Simulation summary

Within r²SCAN, indium sulphide (In2S3) [Fddd] is found to have a static dielectric constant ε0 of 24.6. As measured, In2S3 (I41/amd) has a static permittivity of 13.5.
Li3Cl2At [Imm2] ((001) in-plane biaxial strain of +1.2%) was studied in r²SCAN, where its static dielectric constant ε0 equals 5.6.
CaCu2SiS4 [I-42m] was studied in PBEsol, where its static dielectric constant ε0 equals 10.7.
Within r²SCAN, KHAs2O6 [P21/c] is found to have a static dielectric constant ε0 of 6.6.
Within LDA, scheelite-type yttrium vanadate is found to have a static dielectric constant ε0 of 15.7. Experiment gives YVO4 (I41/amd) a static permittivity of 9.9 (polycrystal, microwave dielectric measurement).
PtGeSe4 [C2/m] was studied in r2SCAN and r2SCAN+rVV10, where its static dielectric constant ε0 equals 18.0.
Within r2SCAN+D4, BeMgSe2 [P-4m2] is found to have a static dielectric constant ε0 of 7.7.
Within PBEsol, TaNbP2O10 [Amm2] is found to have a static dielectric constant ε0 of 16.6.
Within PBEsol, YTl2InCl6 [R3] is found to have a static dielectric constant ε0 of 12.3.
Ba2NF [R-3m] was studied in r²SCAN (remark: doubtful), where its static dielectric constant ε0 equals 140.4.
Within PBEsol, MgSiAsP [I212121] (remark: doubtful) is found to have a static dielectric constant ε0 of 12.0.
Within PBEsol, Cu2GaAlO4 [P-3m1] is found to have a static dielectric constant ε0 of 10.0.
Within PBEsol, PbZnSSe [P3m1] (remark: doubtful) is found to have a static dielectric constant ε0 of 19.3.
Within r2SCAN+D3(BJ)-ATM, Rb2TlInO4 [P2/m] is found to have a static dielectric constant ε0 of 11.7.
Na2CaSnSTe3 [Cm] ((100) in-plane biaxial strain of +3%) was studied in PBEsol (remark: doubtful), where its static dielectric constant ε0 equals 7.8.
strontium copper tellurate (Sr2CuTeO6) [I4/m] was studied in r2SCAN and HSE06, where its static dielectric constant ε0 equals 14.3.
Within r2SCAN and HSE06, Ba2CuSi2O7 [C2/c] (remark: has imaginary modes) is found to have a static dielectric constant ε0 of 9.9.
Within r²SCAN, orthorhombic ruthenium ditelluride is found to have a static dielectric constant ε0 of 24.0.
Within PBE0, NaBa4Sb3O12 [Im-3m] is found to have a static dielectric constant ε0 of 26.4. In experiments on it, the static permittivity is 14.8 (cubic, at 1 MHz).
Within r²SCAN, δ-zinc dicyanoaurate(I) [C2/c] is found to have a static dielectric constant ε0 of 4.1.
Within r²SCAN, pyrite-type silicon(IV) oxide (under 3 GPa) is found to have a static dielectric constant ε0 of 14.0. In the lab, SiO2 (amorphous) at ambient pressure shows a static permittivity of 3.9 (298 K).
Within r²SCAN, Y3CuSiS7 [P63] is found to have a static dielectric constant ε0 of 15.3.
Within PBEsol, ZnTaVO6 [P1] ((001) plane strained biaxially by +3%, remaining dimensions unchanged) is found to have a static dielectric constant ε0 of 19.3.
YRhTeO6 [P-31c] was studied in r²SCAN, where its static dielectric constant ε0 equals 12.2.
MgLi2SiTe4 [I-42m] (-1% uniaxial strain parallel to [100]) was studied in r²SCAN, where its static dielectric constant ε0 equals 7.7.
Sr9Cu2Zn4O14 [C2/m] was studied in r²SCAN, where its static dielectric constant ε0 equals 12.5.
Y3BiO6 [R-3] was studied in PBEsol, where its static dielectric constant ε0 equals 19.3.
Within r2SCAN+D3(BJ)-ATM, Cs2AsOF5 [I4mm] is found to have a static dielectric constant ε0 of 4.9.
Within PBEsol, CsRbLi2Hg2S4 [Cmm2] is found to have a static dielectric constant ε0 of 10.8.
Within r²SCAN, magnesium germanium diarsenide (MgGeAs2) [I-42d] (remark: doubtful) is found to have a static dielectric constant ε0 of 12.1.
CaOF [C2/m] was studied in r²SCAN, where its static dielectric constant ε0 equals 7.7.
Within r2SCAN+U and HSE06, iron cyanamide (FeCN2) [P63/mmc] is found to have a static dielectric constant ε0 of 10.8.